DFT results

We ran HSE06 hybrid DFT on MnRh₂Cd₄ (P4/mmm, no. 123) and found that its volume is 18.9 Å³/atom.

When CrMnPt₆ (P4/mmm, no. 123) is calculated with PET-OMat-S (machine-learned potential), the volume is 15.0 Å³/atom.

When ZnInGaSnN4 (Pm) is calculated with PET-OMat-S (machine-learned potential), the volume is 13.9 Å³/atom.

When MnWO₃Cl₂ (Cmcm, no. 63) is calculated with r²SCAN+U, the volume is 18.1 Å³/atom.

We ran r²SCAN+rVV10 on Y₈Si₃AsTe₃ (R3̄m, no. 166) and found that its volume is 28.2 Å³/atom.

We ran r2SCAN meta-GGA on Fe₅AlSi₄ (P4/mmm, no. 123) and found that its volume is 10.4 Å³/atom.

When KSbSe₂ (Cc, no. 9) is calculated with r²SCAN+rVV10, the volume is 33.3 Å³/atom. In the lab, KSbSe2 (P-1) shows a volume of 30.48 Å³/atom (diffraction).

When SiAsS (P-1) (-1.2% uniaxial strain along [100]) is calculated with rev-vdW-DF2, the volume is 22.9 Å³/atom.

We ran r²SCAN+rVV10 on wurtzite mercuric selenide and found that its volume is 29.0 Å³/atom. In experiments on HgSe (F-43m), the volume is 28.07 Å³/atom (diffraction).

We ran r²SCAN+U on CaCrGe₂O₆ (P2₁/c, no. 14) and found that its volume is 12.1 Å³/atom.

When Sc₄AsS₄ (I4/m, no. 87) is calculated with MACE-MPA-0 (machine-learned potential), the volume is 20.1 Å³/atom.

We ran r²SCAN+rVV10 on Cd₂ZnCl₆ (C2/c, no. 15) and found that its volume is 25.0 Å³/atom.

We ran HSE06 hybrid DFT on chalcopyrite MgGeSb₂ and found that its volume is 31.3 Å³/atom.

We ran MACE-MPA-0 (machine-learned potential) on SrPtAs (Fdd2, no. 43) and found that its volume is 23.8 Å³/atom.

We ran r2SCAN meta-GGA on La₄RhPtAu₂ (P2/m, no. 10) and found that its volume is 28.2 Å³/atom.

We ran r²SCAN+SOC on Hf₂CuC (P6₃/mmc, no. 194) and found that its volume is 15.3 Å³/atom.

When samarium nickelate (SmNiO₃) (R3̄, no. 148) is calculated with HSE06 hybrid DFT, the volume is 10.8 Å³/atom. Experiment gives SmNiO3 (Pnma) a volume of 10.96 Å³/atom (diffraction).

When Sc₃Zr₃MnSb₂ (P6̄2m, no. 189) is calculated with r2SCAN meta-GGA, the volume is 22.5 Å³/atom.

When Ru3CuAl2 (P4/mmm) is calculated with vdW-DF3-opt1, the volume is 13.0 Å³/atom.

We ran r2SCAN meta-GGA on Sr₂AgZn₃ (Imm2, no. 44) and found that its volume is 25.5 Å³/atom.

When Y2Zr3Ga4 (P21/c) is calculated with r2SCAN meta-GGA, the volume is 21.7 Å³/atom.

We ran MACE-MPA-0 (machine-learned potential) on FePbSi (Ima2, no. 46) (remark: not the ground state) and found that its volume is 17.3 Å³/atom.

We ran SevenNet-l3i5 (machine-learned potential) on Fe₅Si₇ (I4mm, no. 107) (-1% equibiaxial strain in (001)) and found that its volume is 12.5 Å³/atom.

We ran r²SCAN+rVV10 on Ag₂ZnSb (P3̄m1, no. 164) and found that its volume is 20.1 Å³/atom.

When ordered Sn₀.₅Ge₀.₂₅Si₀.₂₅ (R3m, no. 160) (-3% equibiaxial strain in (0001)) is calculated with r2SCAN meta-GGA, the volume is 26.6 Å³/atom.

When Rh4Ga21 (Cmce) is calculated with r2SCAN meta-GGA, the volume is 16.7 Å³/atom.

We ran WC on Ti₄GePN₂ (P6̄m2, no. 187) and found that its volume is 12.2 Å³/atom.

When Rb₂ZrBr₆ (Fm3̄m, no. 225) is calculated with r2SCAN meta-GGA, the volume is 34.7 Å³/atom.

We ran r²SCAN+rVV10 on CdP15 (P-1) and found that its volume is 20.1 Å³/atom.

When HfRuC (P-62m) is calculated with MS0, the volume is 12.2 Å³/atom.

We ran r2SCAN meta-GGA on Pd₈SiP₂ (C2/m, no. 12) and found that its volume is 14.4 Å³/atom.

We ran r2SCAN meta-GGA on Rh₄AuPb₃ (P4/mmm, no. 123) and found that its volume is 17.8 Å³/atom.